Simulation summary

With r2SCAN, we obtain for Ca2AgIn in P4/mmm a V/N of 26.7 Å^3/atom.
With r2SCAN, we obtain for Cu₉Mg₂Ca in R3̄m a V/N of 14.3 Å^3/atom.
Calculations on ZnRh₂Y₂ in C2/c with r2SCAN yield a V/N of 19.9 Å^3/atom.
Calculations on TaInO in Pmma with r2SCAN yield a V/N of 17.2 Å^3/atom.
With r2SCAN+rVV10, we obtain for MgSc2S4 in Fd-3m a V/N of 21.4 Å^3/atom. Measurements on it find a volume of 21.43 Å³/atom (diffraction).
Calculations on Al₅InP₆ in C222 ((001)-plane biaxial strain: -2.25%) with PET-MAD-S 1.6+D3(BJ) (machine-learned potential) yield a V/N of 20.5 Å^3/atom.
With PET-MAD-S 1.6 (machine-learned potential), we obtain for ordered In₀.₅Ga₀.₅BAs₂ in Cm (under 5 GPa) a V/N of 17.9 Å^3/atom.
Calculations on RaPtCl6 in R-3m with PET-MAD-S 1.6 (machine-learned potential) yield a V/N of 27.3 Å^3/atom.
Calculations on Ti6Pt7Al16 in Fm-3m with r2SCAN yield a V/N of 15.5 Å^3/atom.
Calculations on Ga2AlP3 in I-4m2 (+3% biaxial strain in the (001) plane) with GFN1-xTB (tight binding) yield a V/N of 22.7 Å^3/atom.
With PBEsol, we obtain for ordered Mg₀.₅Zn₀.₅Te in P4̄m2 ((001)-plane biaxial strain: -1.5%) a V/N of 30.1 Å^3/atom.
Calculations on Ag₃LiO₂ in Pn3̄m with MACE-MPA-0 (machine-learned potential) yield a V/N of 15.0 Å^3/atom. As measured, Ag3LiO2 (Ibam) has a volume of 14.10 Å³/atom (diffraction).